Computed values

Task: estimate the PET-OMAD-S (machine-learned potential) result for LaMo2Si2C (P4/mmm).
Answer: lowest optical phonon at the zone centre (negative if imaginary) 112.8 cm⁻¹, mean linear thermal expansion coefficient at 300 K 8.906 10⁻⁶/K, mean Grüneisen parameter at 300 K 1.891, heat capacity at constant pressure at 300 K 130.68 J/(mol K) and entropy at 298.15 K 152.76 J/(mol K)

Task: estimate the PET-OMAD-S (machine-learned potential) result for LuTlSe2 (R-3m).
Answer: lowest optical phonon at the zone centre (negative if imaginary) 41.63 cm⁻¹, mean linear thermal expansion coefficient at 300 K 12.31 10⁻⁶/K, thermal expansion coefficient across the c axis at 300 K 20.08 10⁻⁶/K, thermal expansion coefficient along the c axis at 300 K -3.235 10⁻⁶/K, mean Grüneisen parameter at 300 K 1.013 and heat capacity at constant pressure at 300 K 99.00 J/(mol K)

Task: estimate the GGA-PBEsol result for LaAgSn (F-43m).
Answer: lowest optical phonon at the zone centre (negative if imaginary) 122.7 cm⁻¹, mean linear thermal expansion coefficient at 300 K 12.18 10⁻⁶/K, mean Grüneisen parameter at 300 K 1.712, heat capacity at constant pressure at 300 K 74.73 J/(mol K) and entropy at 298.15 K 130.26 J/(mol K)

Q: What does r²SCAN give for Ba2STe (R-3m)?
A: The lowest optical phonon at the zone centre (negative if imaginary) is 70.34 cm⁻¹, the mean linear thermal expansion coefficient at 300 K is 13.79 10⁻⁶/K, the mean Grüneisen parameter at 300 K is 1.439, the heat capacity at constant pressure at 300 K is 99.20 J/(mol K) and the entropy at 298.15 K is 179.80 J/(mol K).

Task: estimate the r²SCAN result for α-B (R-3m) (at 10 GPa).
Answer: lowest optical phonon at the zone centre (negative if imaginary) 506.1 cm⁻¹, mean linear thermal expansion coefficient at 300 K 2.796 10⁻⁶/K, thermal expansion coefficient across the c axis at 300 K 3.003 10⁻⁶/K, thermal expansion coefficient along the c axis at 300 K 2.382 10⁻⁶/K, mean Grüneisen parameter at 300 K 0.863 and heat capacity at constant pressure at 300 K 10.26 J/(mol K)
In experiments on B (phase not stated) at ambient pressure, the linear thermal expansion coefficient is 4.8 10⁻⁶/K (polycrystal, 298 to 573 K) and the linear thermal expansion coefficient is 5 10⁻⁶/K (296 K, boron fibre, density 2.4 g/cm3). In experiments on B (rhombohedral, R-3m) at ambient pressure, the heat capacity is 11.09 J/(mol K) (293 K). In experiments on B (β, R-3m) at ambient pressure, the linear thermal expansion coefficient is 5 10⁻⁶/K (273 to 373 K) and the Grüneisen parameter is 1 (high-temperature limit, thermal expansion data).

Task: estimate the r²SCAN result for MgAs2 (I4122).
Answer: lowest optical phonon at the zone centre (negative if imaginary) 84.79 cm⁻¹, mean linear thermal expansion coefficient at 300 K 6.430 10⁻⁶/K, mean Grüneisen parameter at 300 K 0.514, heat capacity at constant pressure at 300 K 69.78 J/(mol K) and entropy at 298.15 K 98.82 J/(mol K)

Task: estimate the PET-OMAD-S (machine-learned potential) result for L21 HfNi2Ga.
Answer: lowest optical phonon at the zone centre (negative if imaginary) 118.5 cm⁻¹, mean linear thermal expansion coefficient at 300 K 14.08 10⁻⁶/K, mean Grüneisen parameter at 300 K 2.331, heat capacity at constant pressure at 300 K 98.48 J/(mol K) and entropy at 298.15 K 150.32 J/(mol K)

Q: What does GGA-PBEsol give for TaMoRhPt (Pmmm)?
A: The lowest optical phonon at the zone centre (negative if imaginary) is 122.1 cm⁻¹, the mean linear thermal expansion coefficient at 300 K is 6.818 10⁻⁶/K, the mean Grüneisen parameter at 300 K is 2.206, the heat capacity at constant pressure at 300 K is 97.72 J/(mol K) and the entropy at 298.15 K is 135.76 J/(mol K).

Task: estimate the GGA-PBEsol result for AuGaSn (F-43m).
Answer: lowest optical phonon at the zone centre (negative if imaginary) 117.2 cm⁻¹, mean linear thermal expansion coefficient at 300 K 16.10 10⁻⁶/K, mean Grüneisen parameter at 300 K 2.065, heat capacity at constant pressure at 300 K 76.02 J/(mol K) and entropy at 298.15 K 138.36 J/(mol K)

Task: estimate the GGA-PBEsol result for MgCdO2 (Pmmn).
Answer: lowest optical phonon at the zone centre (negative if imaginary) 94.01 cm⁻¹, mean electronic relative permittivity 4.831, mean linear thermal expansion coefficient at 300 K 12.50 10⁻⁶/K, mean Grüneisen parameter at 300 K 1.835, heat capacity at constant pressure at 300 K 85.28 J/(mol K) and entropy at 298.15 K 88.44 J/(mol K)

Task: estimate the r²SCAN result for GaAl2N3 (Immm).
Answer: lowest optical phonon at the zone centre (negative if imaginary) 204.2 cm⁻¹, mean linear thermal expansion coefficient at 300 K 7.585 10⁻⁶/K, mean Grüneisen parameter at 300 K 1.848, heat capacity at constant pressure at 300 K 104.16 J/(mol K) and entropy at 298.15 K 77.10 J/(mol K)

Task: estimate the GGA-PBEsol result for HfTaC2 (P4/mmm).
Answer: lowest optical phonon at the zone centre (negative if imaginary) 162.2 cm⁻¹, mean linear thermal expansion coefficient at 300 K 5.380 10⁻⁶/K, thermal expansion coefficient across the c axis at 300 K 5.467 10⁻⁶/K, thermal expansion coefficient along the c axis at 300 K 5.206 10⁻⁶/K, mean Grüneisen parameter at 300 K 1.805 and heat capacity at constant pressure at 300 K 75.20 J/(mol K)
Experiment gives HfTaC2 (alloy, Fm-3m) a linear thermal expansion coefficient of 7.41 10⁻⁶/K (95.7% dense, 298 to 2273 K).

Q: What does r²SCAN give for Ba3BiO (Pm-3m)?
A: The lowest optical phonon at the zone centre (negative if imaginary) is 64.13 cm⁻¹, the mean linear thermal expansion coefficient at 300 K is 16.94 10⁻⁶/K, the mean Grüneisen parameter at 300 K is 1.637, the heat capacity at constant pressure at 300 K is 126.05 J/(mol K) and the entropy at 298.15 K is 239.20 J/(mol K).

Task: estimate the r²SCAN result for AgPdO2 (Pmmm).
Answer: lowest optical phonon at the zone centre (negative if imaginary) 112.6 cm⁻¹, mean linear thermal expansion coefficient at 300 K 5.948 10⁻⁶/K, mean Grüneisen parameter at 300 K 0.939, heat capacity at constant pressure at 300 K 82.76 J/(mol K) and entropy at 298.15 K 97.04 J/(mol K)

Q: What does PET-OMAD-S (machine-learned potential) give for Cu2ZrP2 (P-3m1)?
A: The lowest optical phonon at the zone centre (negative if imaginary) is 101.0 cm⁻¹, the mean linear thermal expansion coefficient at 300 K is 11.23 10⁻⁶/K, the mean Grüneisen parameter at 300 K is 1.764, the heat capacity at constant pressure at 300 K is 114.60 J/(mol K) and the entropy at 298.15 K is 151.35 J/(mol K).

Task: estimate the r²SCAN result for ScCo3C (Pm-3m).
Answer: lowest optical phonon at the zone centre (negative if imaginary) 154.8 cm⁻¹, mean linear thermal expansion coefficient at 300 K 7.756 10⁻⁶/K, mean Grüneisen parameter at 300 K 1.659, heat capacity at constant pressure at 300 K 106.55 J/(mol K) and entropy at 298.15 K 116.80 J/(mol K)

Q: What does GGA-PBEsol give for LaYO3 (R-3)?
A: The lowest optical phonon at the zone centre (negative if imaginary) is 123.8 cm⁻¹, the mean linear thermal expansion coefficient at 300 K is 6.472 10⁻⁶/K, the mean Grüneisen parameter at 300 K is 1.018, the heat capacity at constant pressure at 300 K is 106.30 J/(mol K) and the entropy at 298.15 K is 119.20 J/(mol K).
In the lab, LaYO3 (Pnma) shows a linear thermal expansion coefficient of 11.1 10⁻⁶/K (doped with 10 mol% Sr, dry air, dilatometry).

Q: What does PET-OMAD-S (machine-learned potential) give for Cr3Si-type Nb3Pt?
A: The lowest optical phonon at the zone centre (negative if imaginary) is 94.10 cm⁻¹, the mean linear thermal expansion coefficient at 300 K is 7.454 10⁻⁶/K, the mean Grüneisen parameter at 300 K is 1.872, the heat capacity at constant pressure at 300 K is 97.20 J/(mol K) and the entropy at 298.15 K is 148.80 J/(mol K).

Q: What does PET-OMAD-S (machine-learned potential) give for InNbO4 (Cmcm)?
A: The lowest optical phonon at the zone centre (negative if imaginary) is 100.7 cm⁻¹, the mean linear thermal expansion coefficient at 300 K is 1.125 10⁻⁶/K, the mean Grüneisen parameter at 300 K is 0.098, the heat capacity at constant pressure at 300 K is 115.02 J/(mol K) and the entropy at 298.15 K is 126.66 J/(mol K).

Q: What does GGA-PBEsol give for GaAlAs2 (Pmm2)?
A: The lowest optical phonon at the zone centre (negative if imaginary) is 60.25 cm⁻¹, the mean linear thermal expansion coefficient at 300 K is 4.572 10⁻⁶/K, the mean Grüneisen parameter at 300 K is 0.590, the heat capacity at constant pressure at 300 K is 90.84 J/(mol K) and the entropy at 298.15 K is 122.96 J/(mol K).

Task: estimate the PET-OMAD-S (machine-learned potential) result for Al3P2As (Pmn21).
Answer: lowest optical phonon at the zone centre (negative if imaginary) 74.73 cm⁻¹, mean linear thermal expansion coefficient at 300 K 2.718 10⁻⁶/K, mean Grüneisen parameter at 300 K 0.382, heat capacity at constant pressure at 300 K 127.38 J/(mol K) and entropy at 298.15 K 144.96 J/(mol K)

Q: What does GGA-PBEsol give for In5P2As3 (I-4m2)?
A: The lowest optical phonon at the zone centre (negative if imaginary) is 36.90 cm⁻¹, the mean linear thermal expansion coefficient at 300 K is 3.995 10⁻⁶/K, the mean Grüneisen parameter at 300 K is 0.499, the heat capacity at constant pressure at 300 K is 233.9 J/(mol K) and the entropy at 298.15 K is 371.8 J/(mol K).

Task: estimate the PET-OMAD-S (machine-learned potential) result for Be5Zr (P6/mmm).
Answer: lowest optical phonon at the zone centre (negative if imaginary) 270.8 cm⁻¹, mean linear thermal expansion coefficient at 300 K 9.525 10⁻⁶/K, mean Grüneisen parameter at 300 K 1.150, heat capacity at constant pressure at 300 K 105.18 J/(mol K) and entropy at 298.15 K 81.24 J/(mol K)

Q: What does PET-OMAD-S (machine-learned potential) give for Sc6Ga2N (Fm-3m)?
A: The lowest optical phonon at the zone centre (negative if imaginary) is 71.43 cm⁻¹, the mean linear thermal expansion coefficient at 300 K is 11.03 10⁻⁶/K, the mean Grüneisen parameter at 300 K is 1.292, the heat capacity at constant pressure at 300 K is 206.01 J/(mol K) and the entropy at 298.15 K is 262.44 J/(mol K).